Simulation summary

compound & symmetry & system & functional & remark & result & expt. \\
\hline
HoOF & R3̄m & - & HSE06 hybrid DFT & - & highest spin magnetic moment among all atomic sites 3.951 μ_B & - \\
Sr₂MnSnO₆ & I4/m & at the lattice parameters of Sr₂TiSnO₆ & DFT (PBEsol) & - & highest spin magnetic moment among all atomic sites 2.546 μ_B & - \\
CaMnTeSO₈ & P3m1 & at the lattice parameters of CaMgTeSO₈ & HSE06 hybrid DFT & - & highest spin magnetic moment among all atomic sites 4.581 μ_B & - \\
YbMnSb₂ & P4/nmm & - & PBEsol+SOC & 4f levels left out; 4f moments left out & highest spin magnetic moment among all atomic sites 3.514 μ_B; largest absolute orbital contribution to an atom's magnetic moment 0.050 μ_B & YbMnSb2 (orthorhombic Pnma): ordered moment 3.17 μB (single crystal, for Mn, single-crystal neutron diffraction) \\
Mg₂ZrMnN₄ & P2/m & - & HSE06 hybrid DFT & - & highest spin magnetic moment among all atomic sites 3.221 μ_B & - \\
RbNiAsF₆ & P3 & at the lattice parameters of RbNiSbF₆ & r2SCAN+rVV10 & doubtful: it relaxed to a cell whose proportions differ from the given one's by over 8% & highest spin magnetic moment among all atomic sites 1.724 μ_B & - \\
NaBaVF6 & P312 & +1% biaxial strain in the (0001) plane & DFT (PBEsol) & - & highest spin magnetic moment among all atomic sites 1.798 μ_B; strain energy per atom 0.715 meV/atom; half-trace of the in-plane stress tensor (compression negative) 0.640 GPa & - \\
RbCrSe₂O₈ & P3̄ & - & vdW-DF2 & - & highest spin magnetic moment among all atomic sites 2.701 μ_B & - \\
CsCoCl₃ & P6₃/mmc & - & HSE03 & - & highest spin magnetic moment among all atomic sites 2.670 μ_B & ordered moment 3.11 μB (for Co, extrapolated to 0 K, by neutron diffraction, on a single crystal) \\
wolframite-type NiMoO₄ & - & - & r2SCAN meta-GGA & not the ground state & highest spin magnetic moment among all atomic sites 1.649 μ_B & NiMoO4 (C2/m): ordered moment 1.62 μB (for Ni, 1.5 K, neutron powder diffraction) \\
TiWSi₂O₈ & Imm2 & - & HISS & - & highest spin magnetic moment among all atomic sites 0.739 μ_B & - \\
GdAgOTe & P4/nmm & - & optB86b-vdW+U & - & highest spin magnetic moment among all atomic sites 6.848 μ_B & - \\
HCoO₂ & R3̄m & neutral Co-site vacancy, 64-atom supercell & r2SCAN meta-GGA & doubtful: the cell's symmetry or starting geometry may have kept it from a lower structure & highest spin magnetic moment among all atomic sites 0.274 μ_B & - \\
CsVAs₂O₇ & C2 & - & vdW-DF-cx & - & highest spin magnetic moment among all atomic sites 1.802 μ_B & - \\
MoAlF6 & Fm-3m & - & HSE06 hybrid DFT & - & highest spin magnetic moment among all atomic sites 2.627 μ_B & - \\
KCdCrBr6 & P312 & -1% biaxial strain in the (0001) plane & HSE06 hybrid DFT & - & highest spin magnetic moment among all atomic sites 3.052 μ_B; strain energy per atom 0.830 meV/atom; half-trace of the in-plane stress tensor (compression negative) -0.392 GPa & - \\